- YB6 [Pm-3m], external pressure of 10 GPa: GGA-PBEsol unit cell dimension a 4.006 Å, crystal density 3.971 g/cm^3, average nearest-neighbour interatomic distance 1.781 Å, shortest Y–neighbor distance in the first coordination shell 2.942 Å, distance from Y to its farthest first-shell neighbor 2.942 Å, volumetric change -5.019 % [experiment: YB6 (CaB6 type, Pm-3m) at ambient pressure: a = 4.101 Å; YB6 (cubic, Pm-3m) at ambient pressure: density 3.72 g/cm³]
- Cd3ZnS4 [P3m1], with -2.4% equibiaxial strain parallel to (0001) in the ordered crystal's frame: DFT-LDA unit cell dimension a 3.874 Å, c-axis lattice parameter 13.49 Å
- In2GaAlN4 [P3m1]: GGA-PBE unit cell dimension a 3.367 Å, c-axis lattice parameter 11.06 Å, crystal density 5.846 g/cm^3, average nearest-neighbour interatomic distance 1.992 Å, shortest Al–neighbor distance in the first coordination shell 1.876 Å, distance from Al to its farthest first-shell neighbor 2.018 Å
- TiGeSi [F222]: GGA-PBEsol unit cell dimension a 4.878 Å, b lattice parameter 8.353 Å, c-axis lattice parameter 8.622 Å, crystal density 5.618 g/cm^3, average nearest-neighbour interatomic distance 2.572 Å
- GaBAs2 [R3m], under biaxial strain of +0.8% in the (0001) plane: r²SCAN unit cell dimension a 3.726 Å, c-axis lattice parameter 18.35 Å, crystal density 5.202 g/cm^3, average nearest-neighbour interatomic distance 2.185 Å, shortest As–neighbor distance in the first coordination shell 2.069 Å, distance from As to its farthest first-shell neighbor 2.438 Å
- monoclinic HfO2, N substitutional on O (4-fold site), with 6.25% nitrogen: r²SCAN unit cell dimension a 5.081 Å, b lattice parameter 5.185 Å, c-axis lattice parameter 5.299 Å, average distance from the dopant site to its 4 nearest neighbors 2.229 Å, volumetric strain based on volume per atom 0.868 %
- zinc-blende CdS [F-43m]: GGA-PBEsol unit cell dimension a 5.823 Å, crystal density 4.860 g/cm^3, average nearest-neighbour interatomic distance 2.522 Å, shortest S–neighbor distance in the first coordination shell 2.522 Å, distance from S to its farthest first-shell neighbor 2.522 Å [experiment: a = 5.82 Å (cubic, X-ray diffraction), density 4.826 g/cm³ (sphalerite)]
- tetragonal ZrH2: r²SCAN unit cell dimension a 3.522 Å, c-axis lattice parameter 4.430 Å, crystal density 5.636 g/cm^3, average nearest-neighbour interatomic distance 2.080 Å [experiment: a = 3.527, c = 4.46 Å (diffraction), density 5.6 g/cm³ (298 K)]
- NaInO2 [R-3m], [0001] axis strained uniaxially by -2.25%: GGA-PBEsol unit cell dimension a 3.251 Å, c-axis lattice parameter 16.03 Å, crystal density 5.768 g/cm^3, average nearest-neighbour interatomic distance 2.255 Å, shortest In–neighbor distance in the first coordination shell 2.202 Å, distance from In to its farthest first-shell neighbor 2.202 Å [experiment: unstrained NaInO2 (CsCl2I type, R-3m): a = 3.235, c = 16.35 Å]
- 1T-PdTe2: GGA-PBEsol unit cell dimension a 4.040 Å, c-axis lattice parameter 5.074 Å, crystal density 8.372 g/cm^3, average nearest-neighbour interatomic distance 2.697 Å, shortest Te–neighbor distance in the first coordination shell 2.697 Å, distance from Te to its farthest first-shell neighbor 2.697 Å [experiment: a = 4.04 Å (CdI2 type), density 8.29 g/cm³ (CdI2 type, polycrystal)]
- NaYS2 [R-3m]: GGA-PBEsol unit cell dimension a 3.935 Å, c-axis lattice parameter 19.76 Å, crystal density 3.309 g/cm^3, average nearest-neighbour interatomic distance 2.765 Å, mean Y–neighbor distance (6 nearest neighbors) 2.722 Å [experiment: a = 3.96, c = 19.867 Å (302 K, diffraction)]
- half-Heusler LiZnAs [F-43m]: GGA-PBEsol unit cell dimension a 5.883 Å, crystal density 4.804 g/cm^3, average nearest-neighbour interatomic distance 2.547 Å, mean Zn–neighbor distance (4 nearest neighbors) 2.547 Å [experiment: a = 5.91 Å (C1), density 4.58 g/cm³ (zincblende)]
- AlN, under biaxial strain of +1.5% in the (0001) plane: GGA-PBEsol unit cell dimension a 3.162 Å, c-axis lattice parameter 4.942 Å, crystal density 3.182 g/cm^3, average nearest-neighbour interatomic distance 1.909 Å, shortest Al–neighbor distance in the first coordination shell 1.909 Å, distance from Al to its farthest first-shell neighbor 1.910 Å [experiment: unstrained AlN (P63mc): density 3.23 g/cm³ (298 K); unstrained AlN (wurtzite, P63mc): a = 3.111, c = 4.979 Å]
- Ta2Si [I4/mcm], Nb substitutional on Ta, 1 out of 16: r²SCAN unit cell dimension a 6.173 Å, c-axis lattice parameter 5.057 Å, average distance from the dopant site to its 15 nearest neighbors 3.020 Å, volumetric strain based on volume per atom 0.089 %
- half-Heusler TiCoSb: GGA-PBEsol unit cell dimension a 5.817 Å, crystal density 7.712 g/cm^3, average nearest-neighbour interatomic distance 2.519 Å [experiment: a = 5.882 Å (half-Heusler, MgAgAs type, ceramic, 300 K, X-ray powder diffraction with Ge standard)]
- hexagonal Li3P: r²SCAN (remark: doubtful) unit cell dimension a 4.215 Å, average nearest-neighbour interatomic distance 2.466 Å [experiment: a = 4.273, c = 7.594 Å (Na3As type)]